Computed values

MS-B86bl gives Ag3Co2Hf3 (space group P-62m, #189) a mean atomic volume of 17 Å3/atom.
PET-MAD-S 1.6 (machine-learned potential) predicts that thorium dioxide (ThO2) (space group Fm-3m, #225) has a mean atomic volume of 15 Å3/atom. Experimentally, it has a volume of 14.57 Å³/atom (diffraction).
r2SCAN meta-GGA predicts that Tb2CuS2O12H4 (space group P21/c, #14) has a mean atomic volume of 11 Å3/atom. Experiment gives it a volume of 10.72 Å³/atom (293 K, diffraction).
r2SCAN meta-GGA predicts that Ni2UAs2 (space group P4/nmm, #129) has a mean atomic volume of 16 Å3/atom.
r2SCAN meta-GGA gives Ni2Sc5 (space group C2/c, #15) a mean atomic volume of 20 Å3/atom.
HSE06 hybrid DFT predicts that NbW2C (space group Cmcm) has a mean atomic volume of 13 Å3/atom.
MACE-MPA-0 (machine-learned potential) predicts that V5S4 (space group I4/m, #87) (ε_biax = +1.2% in the (100) plane) has a mean atomic volume of 14 Å3/atom. In the lab, unstrained V5S4 (I4/m) shows a volume of 14.47 Å³/atom (diffraction).
GFN1-xTB (tight binding) predicts that GeBi2Te4 (space group R3m, #160) (R3m site ordering, fraction of unlike pairs = 20%) has a mean atomic volume of 28 Å3/atom. Experiment gives GeBi2Te4 (R-3m) a volume of 29.61 Å³/atom (diffraction).
SCAN+rVV10 gives anatase-type SnO2 (space group I41/amd) a mean atomic volume of 14 Å3/atom. As measured, SnO2 (P42/mnm) has a volume of 11.91 Å³/atom (diffraction).
r2SCAN meta-GGA gives AuBa2Ge3 (space group P-6m2, #187) a mean atomic volume of 28 Å3/atom.
r2SCAN meta-GGA gives Ru3Bi3O11 (space group Pn-3, #201) a mean atomic volume of 12 Å3/atom. When it is measured, the volume is 11.84 Å³/atom (diffraction).
GGA-PBEsol gives SrSiAs2 (space group I-42d, #122) a mean atomic volume of 25 Å3/atom.
r2SCAN meta-GGA gives Sn2Cu2Mg2La (space group R-3m, #166) a mean atomic volume of 22 Å3/atom.
r2SCAN meta-GGA predicts that OsCa16Si7O32 (space group Cm, #8) has a mean atomic volume of 14 Å3/atom.
HSE06 hybrid DFT gives potassium bismuth sulfide (KBiS2) (space group P-3m1, #164) a mean atomic volume of 28 Å3/atom. As measured, KBiS2 (R-3m) has a volume of 27.18 Å³/atom (293 K, diffraction).
r²SCAN+D3(BJ) predicts that Hg2Zn3Se4Te (space group R3m) (at 6 GPa) has a mean atomic volume of 24 Å3/atom.
r2SCAN meta-GGA gives Al4N3P (space group P-43m, #215) (at 12 GPa) a mean atomic volume of 12 Å3/atom.
r2SCAN meta-GGA gives lithium gadolinium tungstate (LiGdW2O8) (space group P2/c, #13) a mean atomic volume of 12 Å3/atom.
r2SCAN meta-GGA predicts that TaRbCs2S2Se2 (space group Fmm2, #42) has a mean atomic volume of 38 Å3/atom.
SG4 predicts that ordered CdSn0.5Si0.5As2 (space group I-42m, #121) has a mean atomic volume of 26 Å3/atom.
r²SCAN+rVV10 gives ScCoSe (space group Pnma, #62) a mean atomic volume of 15 Å3/atom.
MACE-MPA-0 (machine-learned potential) gives LaPdPtGe2 (space group F222) (F222 order) a mean atomic volume of 20 Å3/atom.
r2SCAN meta-GGA gives CrFeRh2 (space group I-4m2) a mean atomic volume of 13 Å3/atom.
r2SCAN meta-GGA gives Cr4GeS8 (space group F-43m) a mean atomic volume of 18 Å3/atom.